Calculated properties

Within r2SCAN+rVV10, Se1 Sn1 Te1 Tl2 (#11) is found to have a reflectance (450 nm) of 48 %, a reflectance (550 nm) of 47 %, a reflectance (633 nm) of 46 % and a reflectance (650 nm) of 45 %.
Within r²SCAN, Nb1 O11 Ta3 Tl2 (#15) is found to have a volume of 13 Å³ per atom.
Cr1 N4 Sr3 (#31) was studied in r²SCAN, where its volume equals 18 Å³ per atom. In experiments on Cr1 N4 Sr3 (Pbca), the volume is 17.02 Å³/atom (293 K, diffraction).
Within r2SCAN+rVV10, amorphous As21Sb16Te13Se50 (at.%) (remark: a learned potential made the glass) is found to have a harmonic heat capacity (100 K) of 0.205 J/(g K), a harmonic heat capacity (150 K) of 0.236 J/(g K), a harmonic heat capacity (200 K) of 0.251 J/(g K), a harmonic heat capacity (250 K) of 0.258 J/(g K), a harmonic heat capacity (300 K) of 0.263 J/(g K) and a harmonic heat capacity (400 K) of 0.267 J/(g K).
Within r2SCAN with HSE06 band edges, a film of crystalline Ti3MoN4 on Al2O3, interfacial oxygen 2 nm⁻² (remark: a learned potential made the glass; doubtful) is found to have a hole barrier of 3.771 eV.
The 119Sn Mössbauer spectrum of Tb2Au2Sn (P4/mbm) was studied in r²SCAN, where its isomer shift against CaSnO3 or SnO2 (Sn) equals 1.97 mm/s, its quadrupole splitting (Sn) equals -0.22 mm/s, its field gradient Vzz (Sn) equals 2.68 ×10²¹ V/m² and its field gradient's asymmetry (Sn) equals 0.00.
Br7 Fr3 Mn2 (#139) was studied in r2SCAN+U+rVV10, where its energy above hull equals 20 meV/atom, its density equals 5.30 g/cm³ and its formation energy with spin-orbit coupling equals -1.661 eV/atom.
Within r2SCAN with HSE06 band edges, P vacancy in wurtzite GaP (P63mc) (in the growth that favours it most) (remark: further charges may be stable) is found to have a formation energy with Fermi level in mid gap of 2.85 eV.
B1 H1 O4 Zn2 (#4) (at 300 K) was studied in r²SCAN, where its median speed (heat carriers along the worst direction) equals 1.3 km/s.
Within r²SCAN, Cs2 Nd1 Te4 Y1 (#10) (remark: 4f moments left out) is found to have a magnetic moment of 0.0 μB per atom.
Li3 Na1 O12 V4 (#5) was studied in r²SCAN, where its electron mass (at 2° from c) equals 5.0 m_e, its electron mass (at 2° from the normal to the bc plane) equals 23 m_e and its electron mass (along b) equals 27 m_e.
Within r2SCAN+rVV10, the (0001) surface of Mo2CCl2 (P-3m1) is found to have a surface ionization energy of 4.8 eV.
Within r²SCAN, B1 Ca1 Pt2 Rh1 (#123) is found to have a unscreened plasma energy of free electrons of 2.16 eV, a least unscreened plasma energy over polarisations of 1.79 eV, a lowest plasmon of 13.72 eV, a sunlight absorbed by an opaque piece of 42 %, a daylight through a 10 nm film of 15 % and a width of hyperbolic range of 0.00 eV.
Bi1 Lu3 O3 (#12) was studied in r²SCAN, where its electronic permittivity equals 9.55, its ionic permittivity equals 18.1, its refractive index equals 3.09, its birefringence equals 1.155, its reflectance below the gap equals 0.261 and its electronic polarisability equals 21.8 Å³ per formula unit.
A substitutional Au impurity at the Pd site (site 3 of 3) in Cu6 Pd6 Y1 (#12) (1 in 12) was studied in r²SCAN, where its substitution energy equals 0.1 eV.
Within r²SCAN, B1 Ca1 Ge2 Ru2 (#123) is found to have a formation energy of -0.5 eV per atom.